Simulation summary

CuHgAlSe₃ (Cm) by SG4 (remark: without LO-TO splitting) => highest optical phonon frequency at Γ 366 cm^-1
ZnIn2Se4 (I-4) by r2SCAN+rVV10 (remark: without LO-TO splitting) => highest optical phonon frequency at Γ 220 cm^-1
ordered Mg₀.₂Cd₀.₈O (I4̄), -0.75% uniaxial strain parallel to [001] by PBEsol0+SOC (remark: without LO-TO splitting) => highest optical phonon frequency at Γ 526 cm^-1
β-yttrium disilicate by r2SCAN (remark: without LO-TO splitting) => highest optical phonon frequency at Γ 1081 cm^-1
Hf5In2 (C2/m) by r2SCAN (remark: without LO-TO splitting) => highest optical phonon frequency at Γ 162 cm^-1
MgHg₂WN₄ (I4̄2m) by PET-MAD-S 1.6 (machine-learned potential) (remark: without LO-TO splitting) => highest optical phonon frequency at Γ 848 cm^-1
CuAg₂Al (I4/mmm) by r2SCAN (remark: without LO-TO splitting) => highest optical phonon frequency at Γ 250 cm^-1
Cd₂Be₄SOTe₄ (C2) by r2SCAN (remark: without LO-TO splitting) => highest optical phonon frequency at Γ 776 cm^-1
BaZnGe (P6̄m2) by PET-OMat-S (machine-learned potential) (remark: without LO-TO splitting) => highest optical phonon frequency at Γ 181 cm^-1
CoNi₃Ga₄Ge₄ (I4̄2m), -1.2% uniaxial strain parallel to [110] by PET-OMat-S (machine-learned potential) (remark: without LO-TO splitting) => highest optical phonon frequency at Γ 260 cm^-1
CdS (cadmium sulfide) (R3m), (0001) in-plane biaxial strain of +1.5% by Stillinger-Weber (force field) (remark: without LO-TO splitting) => highest optical phonon frequency at Γ 376 cm^-1 [experimental value: CdS (F-43m): highest zone-centre phonon = 246 cm⁻¹ (film, 4.1 nm, 100 K, in situ resonant Raman)]
NaB(OH)4 (P21/c) by r2SCAN+rVV10 (remark: without LO-TO splitting) => highest optical phonon frequency at Γ 3783 cm^-1
AgCd2AlTe4 (I-42m), +3% biaxial strain in the (001) plane by LDA (remark: without LO-TO splitting) => highest optical phonon frequency at Γ 300 cm^-1
ZrSn₂SSe₅ (P3m1) by r2SCAN+rVV10 (remark: without LO-TO splitting) => highest optical phonon frequency at Γ 319 cm^-1
Y2TeSeF2 (C2/m), +0.5% biaxial strain in the (010) plane by r2SCAN (remark: without LO-TO splitting) => highest optical phonon frequency at Γ 431 cm^-1
Nb2W (I4/mmm) by r2SCAN (remark: without LO-TO splitting) => highest optical phonon frequency at Γ 233 cm^-1
Au₂Cu₃ (I4/mmm) by SevenNet-0 (machine-learned potential) (remark: without LO-TO splitting) => highest optical phonon frequency at Γ 176 cm^-1